Reported measurements

composition	conventional cell volume (measured) [Å³]
FeCr2S4 (cubic spinel, Fd-3m, Z = 8, 300 K, powder XRD)	997.6
TiP (P63/mmc, 8 atoms per cell, powder)	125.4
NdSiRu (P4/nmm, 6 atoms per cell, diffraction)	119.9
Sr3SiO5 (P4/ncc, Z = 4, diffraction)	520
ZnAl2S4 (H1_1 spinel, Fd-3m, Z = 8)	991
Li3VO4 (Pmn21, Z = 2, powder X-ray diffraction)	171.5
RuB (P-6m2, Z = 1, experimental value quoted from the source's ref. 10)	20.1
CaMg2 (P63/mmc, 12 atoms per cell)	346.4